Calculated properties

compound & symmetry & system & method & remark & result & measured \\
\hline
CaMgGe2O6 & R-3 & - & DFT-PBEsol & - & constant-pressure heat capacity (Cp) at room temperature 185.4 J/(mol K); entropy at 298.15 K 160.8 J/(mol K); long-wavelength index of refraction (isotropic average) 1.808; birefringence Δn (n$_{e}$ − n$_{o}$) -0.120 & - \\
rock-salt RbI & Fm-3m & at 2 GPa & DFT-PBEsol & - & constant-pressure heat capacity (Cp) at room temperature 50.54 J/(mol K); entropy at 298.15 K 108.76 J/(mol K) & RbI (Fm-3m) at ambient pressure: standard entropy = 118 J/(mol K) (298.15 K, evaluated compilation); RbI (rock-salt, Fm-3m) at ambient pressure: heat capacity = 52.28 J/(mol K) (298 K) \\
cubic NiP2 & Pa-3 & - & DFT-PBEsol & doubtful: the result may have an error that comes from the set-up or the analysis & constant-pressure heat capacity (Cp) at room temperature 62.55 J/(mol K); entropy at 298.15 K 57.18 J/(mol K) & heat capacity = 66.96 J/(mol K) (cubic pyrite type, ceramic, 303.64 K, calorimetry with 4He cooling); NiP2 (C2/c): standard entropy = 73.3 J/(mol K) (298 K) \\
cubic KF & Fm$\bar{3}$m, no. 225 & P = 10 GPa & DFT-PBE & - & constant-pressure heat capacity (Cp) at room temperature 46.02 J/(mol K); entropy at 298.15 K 55.84 J/(mol K) & KF (Fm-3m) at ambient pressure: heat capacity = 49 J/(mol K) (300 K), standard entropy = 66.55 J/(mol K) (298 K) \\